MgZn2SeTe2 (Immm) was studied in HSE06, where its theoretical E_gap equals 0.00 eV.

MnInF6 (R-3m) was studied in HISS, where its net spin moment equals 0.25 μ_B/atom.

Within HSE06, K4Re2OCl10 (I4/mmm) is found to have a theoretical E_gap of 2.63 eV.

Ti2Au2CuZnAl2 (P-4m2) (using the Sc2Au2CuZnAl2 cell parameters) was studied in HSE06, where its DOS within ~0.2 eV of EF equals 0.401 states/eV per atom.

As measured, Ca3SiO (Imma) has a band gap of 0.87 eV (powder, diffuse reflectance). Ca3SiO (Imma) was studied in r²SCAN, where its theoretical max. energy gap near EF equals 0.297 eV and its theoretical electronic gap between occupied and empty levels equals 0.297 eV.

Hf2S (P63/mmc) was studied in r2SCAN+SOC (remark: doubtful: it includes the strain energy of another functional's geometry), where its ΔEf equals -1.18 eV per atom.

Within r2SCAN+U, KMnF3 (I4/mcm) is found to have a centroid of the K-projected phonon DOS of 114 cm⁻¹, a centroid of the Mn-projected phonon DOS of 218 cm⁻¹ and a centroid of the F-projected phonon DOS of 228 cm⁻¹.

Y3Ir6P5 (Pmmn) was studied in r²SCAN, where its ρλ figure of merit along the worst transport axis equals 139 ×10⁻¹⁶ Ω m².

CaMnAl4SiO3(PO4)3(OH)5 (C2/m) was studied in r2SCAN+U, where its Vzz at the Ca nucleus equals -3.05 ×10²¹ V/m², its calcium electric field gradient (EFG) asymmetry parameter equals 0.16, its Ca NQCC (absolute value) equals 3.01 MHz, its max. NQR freq. (Ca) equals 0.643 MHz, its Vzz at the Mn nucleus equals -5.80 ×10²¹ V/m² and its manganese electric field gradient (EFG) asymmetry parameter equals 0.24.

Ti4AgC3 (P63/mmc) was studied in r²SCAN, where its mean atomic volume equals 12.2 A^3/atom.

Within r2SCAN+U+rVV10, Cs2RbTiBr6 (Pmmn) is found to have a density-of-states mass of conduction electrons of 2.6 m_0, an electron effective density of states (Nc) at 300 K of 1e+20 per cm³, a splitting between the lowest CB and the next like-spin CB of 0.00 eV, an energy separation to the opposite-spin conduction band minimum of 0.66 eV, a hole effective mass of 6.2 m_0 and a m*_DOS,h of 3.0 m_0.

A random mixed crystal of Ba4NbTaO9 (P63/m) was studied in HSE06, where its theoretical band gap in the presence of spin-orbit coupling equals 5.32 eV and its theoretical band gap bowing parameter equals 0.25 eV.

Within r2SCAN+rVV10, Ba2BeUS5 (Cmc21) is found to have an effective mass of holes in the a direction of 0.48 m_0.

When Ta3N5 (Cmcm) is measured, a = 3.886, b = 10.212, c = 10.262 Å (diffraction, on the paper's own axes). orthorhombic Ta3N5 was studied in HSEsol, where its unit cell dimension a equals 3.851 Å, its unit-cell parameter b equals 10.191 Å and its unit cell dimension c equals 10.214 Å.

Si_Ga in SrLaGaO4 (I4mm) was studied in r2SCAN with HSE06 band edges (remark: further charges may be stable), where its charge-state transition level (0/+1) referenced to the VBM equals 4.77 eV and its charge-state transition level (0/+1) under the CBM equals 0.01 eV.

Fe2P2O7·2H2O (P21/c) was studied in r2SCAN+U, where its antiferromagnetic-to-paramagnetic transition temperature equals 11 K, its magnetic ordering temperature in the mean-field approximation equals 24 K, its θCW equals 12 K, its bandwidth of spin-wave excitations equals 5.6 meV, its maximum spin wave speed c_max equals 0.64 km s⁻¹ and its smallest spin wave velocity equals 0.28 km s⁻¹.

Within HSE06, ordered Hf4.5Zr2.5GeO16 (P-42m) is found to have a theoretical E_gap of 5.97 eV.

Within r²SCAN, ScCoGa2 (Pnma) is found to have an average partial charge on scandium by Bader partitioning of 1.54 e, an average partial charge on cobalt by Bader partitioning of -0.91 e and an average partial charge on gallium by Bader partitioning of -0.31 e.

Within PBEsol+DMFT at 600 K with no 4f levels on trivalent Ce, CeCrN2 (Pnma) (double counting: following, bands: pbesol, kelvin: 600) is found to have a share of the density of states projected onto magnetic ions at the poorer gap edge in dynamical mean-field theory (0 if there is no gap or a wide band sets it) of 0.00 %.

Within r2SCAN+U, Ag2CuF4 (I4/mmm) is found to have a mean atomic volume of 13.8 A^3/atom.

Within r²SCAN, Cs2TaBr6 (110) (Fm-3m) (t_film = 7.5 Å) is found to have a theoretical E_gap of 0.00 eV.

V5W5Si6 (Cm) was studied in r²SCAN, where its mean atomic volume equals 13.7 A^3/atom.

YNb2B6 (P6/mmm) was studied in HSE06 (remark: doubtful: it includes the strain energy of another functional's geometry), where its ΔEf equals -0.78 eV per atom.

Within HSE06+SOC, free carriers (electrons) in Ta2PdSe2S4 (C2/m) is found to have a Seebeck coefficient (1e+18 cm⁻³ doping, 300 K) of -22 uV/K, a Seebeck coefficient (1e+19 cm⁻³ doping, 300 K) of -22 uV/K, a Seebeck coefficient (1e+20 cm⁻³ doping, 300 K) of -29 uV/K and a Seebeck coefficient (1e+21 cm⁻³ doping, 300 K) of -21 uV/K.